## Ba8IrPt2Ag in #10
r²SCAN results
volume: 44.7 Å³/atom

## Li3PrSb2 in #164
r²SCAN results
volume: 22.8 Å³/atom

## Ca2PtAu in #38, +2.4% uniaxial strain along [100]
r²SCAN+SOC results
volume: 24.0 Å³/atom

## TaV2MoO6 in #146, at 7.5 GPa
r²SCAN results
remark: doubtful
volume: 10.6 Å³/atom

## CaCdSn in #194
r²SCAN results
volume: 27.2 Å³/atom

## HfPt2B2 in I4/mmm
HSE results
volume: 12.5 Å³/atom

## ZrTaCoNi3 in #8, Cm order with 42% unlike pairs
r²SCAN results
volume: 13.1 Å³/atom

## VTaCO in #187
BLYP results
volume: 12.3 Å³/atom

## Ca2Cu2PAs in #187
rSCAN results
volume: 19.1 Å³/atom

## B2CN in #51
r²SCAN results
volume: 6.3 Å³/atom

## InAl3P3Sb in #25, +1% uniaxial strain along [001]
MACE-MPA-0 (machine-learned potential) results
volume: 24.2 Å³/atom

## LaNiGeSi in #63
r²SCAN results
volume: 18.6 Å³/atom

## OsGa3 in P42/mnm
r²SCAN+rVV10 results
volume: 17.7 Å³/atom

## CdSe (cadmium(II) selenide) in #152
LDA results
remark: doubtful
volume: 21.9 Å³/atom
experiment: CdSe (P63mc): volume = 28.05 Å³/atom (diffraction)

## LaRuZn2 in #63
r²SCAN+rVV10 results
volume: 19.3 Å³/atom

## W5MnIr6 in #71
r²SCAN results
volume: 14.7 Å³/atom

## U2(PO4)3 in #9
r²SCAN+U results
volume: 17.4 Å³/atom

## Fe2MoAl in #123
r²SCAN results
volume: 13.2 Å³/atom

## AuAgCl6 in P312
r²SCAN-L results
volume: 23.5 Å³/atom

## RuO2 in P42/mnm, -2% biaxial strain in the (001) plane
MACE-MPA-0 (machine-learned potential) results
volume: 10.7 Å³/atom
experiment: unstrained RuO2 (P42/mnm): volume = 10.45 Å³/atom (diffraction)

## Na2ZrO3 (sodium zirconium oxide) in #15
r²SCAN results
volume: 12.4 Å³/atom

## BaFePtP2 in F222, -1.5% uniaxial strain along [110]
GGA-PBEsol results
volume: 18.9 Å³/atom

## MoGaSb in I4mm
MACE-MPA-0 (machine-learned potential) results
volume: 17.5 Å³/atom

## HgSe (mercury(II) selenide) in #164
rev-vdW-DF2 results
volume: 29.3 Å³/atom
experiment: HgSe (F-43m): volume = 27.98 Å³/atom (diffraction)

## Rb(O2)F2 in #2
r²SCAN+rVV10 results
volume: 17.1 Å³/atom

## HgTi2Br6 in #12
r²SCAN+U+rVV10 results
volume: 35.4 Å³/atom

## HfZr2InN in #123
r²SCAN results
volume: 18.2 Å³/atom

## K2MgZrSe3S in #12, C2/m order with 44% unlike pairs
GGA-PBEsol results
volume: 24.9 Å³/atom

## rhombohedral lanthanum gallium oxide
AM05 results
volume: 11.7 Å³/atom
experiment: volume = 11.91 Å³/atom (diffraction)

## AuAsO2 in #11, +1.6% biaxial strain in the (001) plane
SevenNet-l3i5 (machine-learned potential) results
remark: doubtful: it relaxed to a cell whose proportions differ from the given one's by over 8%
volume: 16.7 Å³/atom

## GaSi3C3N in #186
r²SCAN results
volume: 10.5 Å³/atom

## Hf3NbRh12 in #229, at 2 GPa
r²SCAN results
volume: 14.7 Å³/atom